First-principles data

When tetragonal copper cadmium germanium selenide is calculated with DFT-PBEsol (remark: without LO-TO splitting), the highest phonon wavenumber at q = 0 (without LO–TO splitting) is 260 cm-1. When Cu2CdGeSe4 (Pmn21) is measured, the highest zone-centre phonon is 277 cm⁻¹ (powder, 295 K, micro-Raman). When Li<sub>2</sub>Mg<sub>2</sub>O<sub>9</sub>W<sub>2</sub> [#158] is calculated with DFT (r2SCAN), the bulk modulus is 114 GPa.